## CaMg$_2$As$_2$ in P$\bar{3}$m1, no. 164
PET-MAD-S 1.6 (machine-learned potential) results
average lattice thermal conductivity at 300 K: 6.691 W m⁻¹ K⁻¹
in-plane (⊥ c) lattice thermal conductivity at 300 K: 7.311 W m⁻¹ K⁻¹
lattice thermal conductivity κ$_L$ along c at 300 K: 5.450 W m⁻¹ K⁻¹
Tr(κ$_L$)/3 at 300 K with zero isotopic mass variance: 6.782 W m⁻¹ K⁻¹

## BaAuTl$_3$ in I4mm, no. 107
GGA-PBEsol results
electrical resistivity of a square nanowire 8 nm wide at 300 K: 46.3 μΩ cm

## Hg$_2$AsCl in P2/m, no. 10
r²SCAN+D4 results
volumetric mass density: 7.58 g/cm^3
E$_{compound}$ − E$_{competing}$ phases: 13 meV/atom

## fcc Ir in Fm-3m
GGA-PBEsol results
near-Fermi-level density of states (DOS, window half-width ≈ 0.2 eV): 0.909 states/eV per atom
avg. Fermi velocity v$_F$: 7.924 10⁵ m/s
Hill shear modulus: 245.8 GPa
Young's modulus (Voigt–Reuss–Hill average): 608.4 GPa
elastic stiffness coefficient c$_{11}$: 648.2 GPa
elastic stiffness coefficient c$_{12}$: 255.9 GPa
experiment: shear modulus = 220 GPa (fcc), Young's modulus = 530 GPa (fcc, approximate), C11 = 580 GPa (single crystal, 300 K), C12 = 242 GPa (single crystal, 300 K)

## cubic perovskite CsHgF3 in Pm-3m
GGA-PBEsol results
remark: without LO-TO splitting
maximum zone-center phonon frequency (no LO-TO splitting): 361 cm^-1

## Y$_{20}$Al$_{19}$B$_{18}$ in P321, no. 150
r²SCAN results
volume: 16.9 A^3/atom

## CaMgSi (calcium magnesium silicide) in Pnma, no. 62, (001)-plane biaxial strain: -1.5%
HSE results
remark: doubtful: the step to a band edge, which was taken from another method's bands, may not hold here
calculated lowest direct band-gap energy E$_{dir}$: 0.353 eV
experiment: unstrained CaMgSi (Pnma): band gap = 0.26 eV (photoemission)

## Y2AsO4(N3) in P-1
r²SCAN+rVV10 results
remark: without LO-TO splitting
maximum zone-center phonon frequency (no LO-TO splitting): 2224 cm^-1

## BaZn$_2$S$_3$ in P$\bar{4}$m2, no. 115
r²SCAN results
net magnetic moment μ: 0.00 μ_B/atom

## NiGeSe in F$\bar{4}$3m, no. 216
GGA-PBEsol results
heat of formation: -0.17 eV atom⁻¹

## scacchite (MnCl2) in R-3m
r²SCAN+U+rVV10 results
volumetric mass density: 3.05 g/cm^3
E$_{compound}$ − E$_{competing}$ phases: -522 meV/atom
experiment: density = 2.98 g/cm³ (scacchite, specific gravity)

## TlBiO$_2$ in P4mm, no. 99
rev-vdW-DF2 results
volume: 20.1 A^3/atom

## MgMoO$_4$ (magnesium molybdate) in P$\bar{4}$2$_1$m, no. 113
r²SCAN results
net magnetic moment μ: 0.00 μ_B/atom

## Cs$_2$PdH$_4$ in I4/mmm, no. 139
r²SCAN results
net magnetic moment μ: 0.00 μ_B/atom

## BiHgS$_2$Cl in P2$_1$/m, no. 11
LDA results
net magnetic moment μ: 0.00 μ_B/atom

## Li$_3$La in Pm$\bar{3}$m, no. 221
AM05 results
near-Fermi-level density of states (DOS, window half-width ≈ 0.4 eV): 1.363 states/eV per atom
maximum zone-centre vibrational frequency of the computational cell: 278.3 cm^-1

## CePt$_3$Be$_6$ in P6$_3$/m, no. 176
GGA-PBE results
volumetric mass density: 10.23 g/cm^3
E$_{compound}$ − E$_{competing}$ phases: -9 meV/atom
cohesive energy of the solid: 4.98 eV atom⁻¹
total density of states (TDOS) at E$_F$: 0.55 per eV per atom

## siderite (iron(II) carbonate) in R$\bar{3}$c, no. 167
r²SCAN results
near-Fermi-level density of states (DOS, window half-width ≈ 0.4 eV): 0.515 states/eV per atom
near-E$_F$ spin polarization: -100 %
largest on-site spin moment: 3.669 μ_B
experiment: ordered moment = 5 μB (calcite type, for Fe, neutron diffraction)

## Ti$_2$CSn MAX phase in P6$_3$/mmc, no. 194, -2% axial strain in the [0001] direction
GGA-PBEsol results
volume: 14.4 A^3/atom

## La$_2$CuVO$_6$ in P4/mmm, no. 123
PET-OMat-S (machine-learned potential) results
Hill shear modulus: 27.93 GPa
Young's modulus (Voigt–Reuss–Hill average): 79.30 GPa
elastic stiffness coefficient c$_{11}$: 289.0 GPa
elastic stiffness coefficient c$_{12}$: 81.79 GPa
elastic stiffness coefficient c$_{13}$: 133.3 GPa
elastic stiffness coefficient c$_{33}$: 207.3 GPa

## Ru2GeSi in P4/mmm
GGA-PBEsol results
volume: 12.9 A^3/atom

## ZrSiO4 in I41/amd
GGA-PBE results
shear modulus G: 97 GPa
Young's modulus: 251 GPa
experiment: shear modulus = 109.3 GPa (single crystal, 295 K, Voigt-Reuss-Hill average of measured adiabatic elastic constants), Young's modulus = 210 GPa (zircon, ceramic, sintered, 5-15% porosity)

## SrSi$_2$ (strontium disilicide) in P6/mmm, no. 191
r²SCAN+D3(BJ)-ATM results
min. optical phonon freq. at Γ (imag. as negative): -84.90 cm^-1

## Cs3InO3 in C2/m
r²SCAN results
net magnetic moment μ: 0.00 μ_B/atom

## Hf3HgN in Cmcm
r²SCAN+rVV10 results
Drude plasma energy (maximum over directions): 5.05 eV
ω$_p$,max/ω$_p$,mid: 1.7

## K$_2$MoO$_3$F$_2$ in Pna2$_1$, no. 33
r²SCAN results
volumetric mass density: 3.51 g/cm^3
E$_{compound}$ − E$_{competing}$ phases: -9 meV/atom
cohesive energy of the solid: 4.79 eV atom⁻¹

## RbO$_3$F in R3m, no. 160
GW (G0W0 from PBEsol) results
calculated energy band gap: 5.50 eV

## WAlN$_2$ in P3m1, no. 156
r²SCAN results
basal-plane resistivity scaling figure of merit (ρ$_{0λ}$): 16.09 10⁻¹⁶ Ω m²
ρλ along the c-axis: 7.791 10⁻¹⁶ Ω m²

## ordered AlSb$_{0.25}$As$_{0.75}$ in I$\bar{4}$2m, no. 121
GGA-PBEsol results
min. optical phonon freq. at Γ (imag. as negative): 81.23 cm^-1
average lattice thermal conductivity at 300 K: 37.08 W m⁻¹ K⁻¹
in-plane (⊥ c) lattice thermal conductivity at 300 K: 38.64 W m⁻¹ K⁻¹
lattice thermal conductivity κ$_L$ along c at 300 K: 33.95 W m⁻¹ K⁻¹
Tr(κ$_L$)/3 at 300 K with zero isotopic mass variance: 37.49 W m⁻¹ K⁻¹

## Li$_5$Zr$_2$ in R$\bar{3}$m, no. 166
PET-OMat-S (machine-learned potential) results
remark: without LO-TO splitting
maximum zone-center phonon frequency (no LO-TO splitting): 411 cm^-1

## YNi$_2$Si$_2$ in P4/nmm, no. 129
r²SCAN results
net magnetic moment μ: 0.00 μ_B/atom

## In$_2$Al$_2$P$_3$As in Pmm2, no. 25
r²SCAN results
ε$_s$: 11.3